At the PBEsol+DMFT at 600 K with a fixed double counting level, V5Se8 [#12] shows a magnetic-ion contribution to the states at the poorer edge of the DMFT gap (0 if there is no gap or a wide band sets it) of 0.00 %.

At the DFT-PBEsol level, Cr4Ru [#87] (+1% equibiaxial strain in (001)) shows a lowest q = 0 optical phonon frequency ν_opt (minus sign if imaginary) of 149.9 cm-1.

According to DFT-r2SCAN, IrPtCuAl [#216] has an elastic tensor component C11 of 297 GPa, an elastic tensor component C12 of 205 GPa and an elastic tensor component C44 of 130 GPa.

At the DFT-r2SCAN level, WFe2Ir [I-4m2] shows an interband imaginary permittivity ε″ at 0.5 eV of 52, an interband imaginary permittivity ε″ at 0.75 eV of 46, an interband imaginary permittivity ε″ at 1 eV of 42, an interband imaginary permittivity ε″ at 1.25 eV of 36, an interband imaginary permittivity ε″ at 1.5 eV of 30 and an interband imaginary permittivity ε″ at 2 eV of 30.

At the DFT-r2SCAN level, TlHSO4 [#11] shows a valence-band hole effective mass at an angle of 2° to a of 2.1 m0, a hole effective mass along the b axis of 2.1 m0 and a mh* (2° from c*) of 3.4 m0.

At the DFT-PBEsol level, geikielite (MgTiO3) (+1% equibiaxial strain in (11-20)) shows a total (electronic + ionic) dielectric constant of 19.6. Measurements on unstrained MgTiO3 (R-3) find a static permittivity of 17 (ceramic, at 5 GHz).

According to DFT-r2SCAN, CePd2In [P63/mmc] has a largest on-site spin moment (sphere-integrated) of 0.95 μ_B and a stabilization energy of the best altermagnetic state over the best competing magnetic state of -0.7 meV per magnetic atom. When CePd2In (P63/mmc) is measured, the ordered moment is 0.11 μB (for Ce, In NMR and NQR in the antiferromagnetic state).

At the DFT-r2SCAN level, LiAg3F4 [#31] shows an electron band mass of 0.68 m0.

At the PET-OMat-S (machine-learned potential) level, Ti2NiAl3 [#166] (at the lattice parameters of Ti2PdAl3) shows a lowest q = 0 optical phonon frequency ν_opt (minus sign if imaginary) of 103.3 cm-1.

According to DFT-r2SCAN, Sm2GeB2O8 [#60] has an electron band mass of 0.76 m0.

At the r2SCAN+rVV10 level, zinc indium hafnium gallium oxide glass (Zn0.46In0.26Hf0.15Ga0.13O1.345) (remark: a learned potential made the glass; this method failed its lab check; its conductivities tend to be low) shows an Allen–Feldman (AF) thermal conductivity at T = 300 K of 0.799 W/mK and a thermal diffusivity D at T = 300 K of 0.301 mm²/s.

At the DFT-r2SCAN level, Y8InSn5 [#82] shows an average Y Bader charge of 1.55 e, an average In Bader charge of -2.00 e and an average Sn Bader charge of -2.08 e.

According to r2SCAN+rVV10 with HSE06 band edges, the W (110)/single-layer BiOI junction (remark: this method failed a lab check: a barrier's change between two contacts, against spectra) has a p-type SBH of 2.63 eV.

According to DFT-r2SCAN, Lu2O2Se [#164] has an electron band mass of 0.46 m0.

According to DFT-r2SCAN, Y2Ir5InSi2 [#127] has a N(EF) with SOC of 0.29 per eV per atom.

According to DFT-r2SCAN, NiZn2Al [Pmmn] has a real part of the dielectric function at 633 nm of 11 and a dielectric loss factor ε″ at 633 nm wavelength of 24.

According to DFT-HSE06, Zr5NbC5 [C2/m] (+1.5% uniaxial strain along [001]) has a calculated bandgap of 0.00 eV.

According to DFT-r2SCAN, TlGd(CO3)2 [#15] has an electric field gradient Vzz at Tl of -4.75 ×10²¹ V/m², a (Vxx − Vyy)/Vzz at the Tl site of 0.84, an electric field gradient Vzz at Gd of -10.0 ×10²¹ V/m², a (Vxx − Vyy)/Vzz at the Gd site of 0.80, a magnitude of the Gd quadrupole coupling constant of 307 MHz and a highest ν_NQR(Gd) of 169 MHz.

According to DFT-r2SCAN, BaAu2Al [#62] has an elastic tensor component C44 of 12.6 GPa, an elastic tensor component C55 of 31.8 GPa and an elastic tensor component C66 of 22.1 GPa.

At the r2SCAN+U level, NiSbAsO6 [P-31c] (at 600 K) shows a κL ∥ a (within one 100 nm grain) of 5.1 W/mK, an intragranular κ_lat along the b axis (grain size 100 nm) of 5.1 W/mK and a c-axis lattice thermal conductivity of a single 100 nm grain of 3.2 W/mK.

At the DFT-r2SCAN level, SrCaZn2F8 [#82] shows a wavenumber ν̃ of the most intense IR line of 421 cm-1, an IIR of the strongest band of 801 km/mol, a summed IR intensity ΣI_IR of 2681 km/mol and a highest longitudinal-optic (LO) polar mode frequency of 512 cm-1.

At the DFT-r2SCAN level, V7Mo2 [#12] shows a unit-cell edge length a of 9.513 Å, a b-axis length of 3.028 Å, a length of lattice vector c of 9.072 Å, a crystal density of 7.333 g/cm^3, an average nearest-neighbour interatomic distance of 2.591 Å and a lattice parameter β (conventional cell) of 108.1 degrees.

At the DFT-r2SCAN level, Zr3Sc2Zn [P4/mmm] shows an E_f of -0.07 eV atom⁻¹.

According to DFT-r2SCAN, CaIr2P [I41/amd] has a N(EF) with SOC of 0.23 per eV per atom and a SOC-corrected cohesive energy of 5.41 eV atom⁻¹.

According to DFT-r2SCAN, CrMn2Co [#225] has a Cr 3d partial density of states at the Fermi level per eV per Cr atom of 0.35, a Mn 3d partial density of states at the Fermi level per eV per Mn atom of 0.17 and a Co 3d partial density of states at the Fermi level per eV per Co atom of 0.17.

According to DFT-r2SCAN, CaCuSi2 [Cmcm] has an average volume per atom of 17.5 Å³ per atom.

According to r2SCAN+rVV10, Sn2Bi [#69] has a ρ × λ (worst axis) of 12.0 ×10⁻¹⁶ Ω m².

At the DFT-r2SCAN level, In2Te3 [#12] shows an electronic band gap at the r2SCAN level without SOC of 0.98 eV. In experiments on In2Te3 (α, F-43m), the band gap is 1.1 eV (298 K).

At the r2SCAN+U level, SrBiMn2O6 [#8] shows an elastic tensor component C11 of 204 GPa, an elastic tensor component C12 of 102 GPa, an elastic tensor component C13 of 102 GPa, an elastic tensor component C22 of 236 GPa, an elastic tensor component C23 of 108 GPa and an elastic tensor component C33 of 226 GPa.

According to r2SCAN + spin-orbit coupling, holes in gamma-TeO2 has a Seebeck coefficient at 900 K and a carrier concentration of 1e+18 cm⁻³ of 803 uV/K, a Seebeck coefficient at 900 K and a carrier concentration of 1e+19 cm⁻³ of 604 uV/K, a Seebeck coefficient at 900 K and a carrier concentration of 1e+20 cm⁻³ of 406 uV/K and a Seebeck coefficient at 900 K and a carrier concentration of 1e+21 cm⁻³ of 208 uV/K.

According to r2SCAN + spin-orbit coupling, holes in alpha-quartz BeF2 [P3121] (remark: The holes are so heavy that they may hop rather than move in bands, which the calculation assumes) has a Seebeck coefficient at 900 K and a carrier concentration of 1e+18 cm⁻³ of 931 uV/K, a Seebeck coefficient at 900 K and a carrier concentration of 1e+19 cm⁻³ of 733 uV/K, a Seebeck coefficient at 900 K and a carrier concentration of 1e+20 cm⁻³ of 535 uV/K and a Seebeck coefficient at 900 K and a carrier concentration of 1e+21 cm⁻³ of 336 uV/K.

According to DFT-r2SCAN, Zr6CO2 [P-31m] has a r2SCAN electron-phonon resistivity at 300 K in the lowest-resistivity direction, including any SOC correction of 126.57 uOhm cm.